DFT results

DFT-r2SCAN run on La4RuAg [F-43m] finished: elastic constant (C11) = 61.5 GPa, elastic constant (C12) = 42.6 GPa, elastic constant (C44) = 9.0 GPa
DFT-r2SCAN run on Mn5B3 [I4/mcm, no. 140] finished: vibrational free energy (50 K) = 68 meV/atom, vibrational free energy (100 K) = 68 meV/atom, vibrational free energy (200 K) = 61 meV/atom, vibrational free energy (298 K) = 48 meV/atom, vibrational free energy (600 K) = -30 meV/atom, vibrational free energy (1000 K) = -189 meV/atom
DFT-r2SCAN run on La3AuO6 [P2/m] finished: energy above hull = 0.0 meV/atom, cohesive energy = 6.14 eV/atom, density = 7.59 g/cm³, formation energy with spin-orbit coupling = -2.928 eV/atom
DFT-r2SCAN run on SrLa2Ta2N6 [I4/mmm] finished: strongest infrared line = 198 cm-1, strongest infrared line's intensity = 14771 km/mol, total infrared intensity = 25882 km/mol, highest polar longitudinal frequency = 844 cm-1
DFT-r2SCAN run on Sc2V4Si5 [Ibam, no. 72] finished: formation energy = -0.72 eV/atom
r²SCAN+rVV10 run on YbIF [P-62m] finished: electrons per atom (filled shells, F 2p) = 5.6, band centre from the valence band top (filled shells, F 2p) = -7.00 eV
DFT-r2SCAN run on Sc2Ir2Ga3Ge [Cm] finished: electrons per atom (filled shells, Sc 3d) = 1.8, band centre from the Fermi level (filled shells, Sc 3d) = -2.23 eV, electrons per atom (filled shells, Ir 5d) = 8.1, band centre from the Fermi level (filled shells, Ir 5d) = -2.92 eV, electrons per atom (filled shells, Ga 4s) = 1.1, band centre from the Fermi level (filled shells, Ga 4s) = -7.04 eV
DFT-HSE06 run on Fr2NaAsF6 [Fm-3m, no. 225] finished: calculated least direct gap = 6.05 eV, calculated band gap with spin-orbit coupling = 5.90 eV, calculated least direct gap with spin-orbit coupling = 6.03 eV
DFT-r2SCAN run on CoSi/Si (110), with interfacial Al finished: interface energy = 1.50 J/m²
DFT-r2SCAN run on Hf3O3N2 [Cmcm] finished: bulk over shear modulus = 2.34, longitudinal sound speed = 5.79 km/s, transverse sound speed = 3.02 km/s, mean sound speed = 3.38 km/s, Debye temperature = 418 K, minimum lattice thermal conductivity = 1.1 W/(m K)
DFT-r2SCAN run on Pb4Zr3TiO12 [I4mm] (remark: has imaginary modes; without LO-TO splitting) finished: highest zone-center phonon = 820 cm-1
r²SCAN with HSE06 band edges run on LaSi2P6 [Cmc21, no. 36], silicon vacancy, site 8b at 0.17 0.18 0.19 finished: zero phonon line (hole capture at charge -2) = 0.76 eV, relaxation energy (hole capture at charge -2) = 0.15 eV, emission peak if radiative (hole capture at charge -2) = 0.61 eV
r²SCAN+D3(BJ) run on Pt5Se9Te [Cm, no. 8], -2.4% uniaxial strain along [001] finished: density of states within about 0.4 eV of the Fermi level = 0.252 states/eV per atom, energy relative to the unstrained cell = 2.542 meV/atom, uniaxial stress, positive in tension = -1.558 GPa
r²SCAN with spin–orbit coupling run on BaAgBiTe3 [P21/m, no. 11] (remark: The undoped crystal's own electrons and holes change the coefficient by 10 μV/K or more up to 10¹⁸ per cm³ at 300 K, up to 10¹⁹ at 600 K and up to 10²⁰ at 900 K, and the second set's often at heavier doping and lower temperature too. Those values, of which some even have their sign reversed, hang on the gap, and on giving electrons and holes the same relaxation time. r2SCAN usually makes a gap too narrow. HSE06 gives these bands a gap of 0.54 eV) finished: undoped conductivity over relaxation time (300 K) = 0.013 ×10¹⁸ per Ω m s, undoped conductivity over relaxation time (600 K) = 0.51 ×10¹⁸ per Ω m s, undoped conductivity over relaxation time (900 K) = 1.8 ×10¹⁸ per Ω m s
mBEEF run on YbCo2Ga2 [I4/mmm], -3% biaxial strain in the (001) plane, other dimensions held finished: density of states within about 0.2 eV of the Fermi level = 0.547 states/eV per atom, energy relative to the unstrained cell = 24.42 meV/atom, mean in-plane stress, positive in tension = -6.325 GPa
DFT-r2SCAN run on KTeO3 [Fm-3m], (311) surface (remark: may be polar) finished: surface energy = 0.45 J/m2
HSEsol run on Ca3LaNP2 [Immm, no. 71] finished: calculated band gap = 1.37 eV
r²SCAN+rVV10 run on Ag4Br3Cl2 [C2/c] finished: nearest neighbours (Ag–Cl) = 2.59 Å, nearest neighbours (Ag–Br) = 2.73 Å
HSE06 with spin–orbit coupling run on Ba3Hf2Se7 [I4/mmm, no. 139] finished: undoped Seebeck coefficient with scattering by density of states (600 K) = -799 μV/K, undoped Seebeck coefficient with scattering by density of states (900 K) = -566 μV/K
r²SCAN+rVV10 run on La4PdTe3 [Cmmm, no. 65] finished: formation energy = -1.54 eV/atom
DFT-r2SCAN run on NaNS2O4F2 [P21/c] finished: volume = 14.4 Å³/atom [lab value: volume 14.27 Å³/atom (113 K, diffraction)]
DFT-r2SCAN run on La2YNi4Ga2 [C2/m] finished: unscreened plasma energy of free electrons = 2.95 eV, least unscreened plasma energy over polarisations = 2.32 eV, lowest plasmon = 12.89 eV, plasmonic quality −ε1/ε2 at 633 nm = 0.08, sunlight absorbed by an opaque piece = 40 %, daylight through a 10 nm film = 24 %
r²SCAN+rVV10 run on Na6CdI8 [Fm-3m, no. 225] finished: field gradient Vzz (Na) = 0.074 ×10²¹ V/m², field gradient's asymmetry (Na) = 0.61, quadrupole coupling size (Na) = 0.187 MHz, highest NQR line (Na) = 0.099 MHz, field gradient Vzz (Cd) = 0.00 ×10²¹ V/m²
MACE-MPA-0 (machine-learned potential) run on Ag2SnSb [R3m] finished: shear modulus (Hill average) = 5.42 GPa, Young's modulus (Hill average) = 15.67 GPa, elastic constant C11 = 55.36 GPa, elastic constant C12 = 46.74 GPa, elastic constant C13 = 43.38 GPa, elastic constant C33 = 65.68 GPa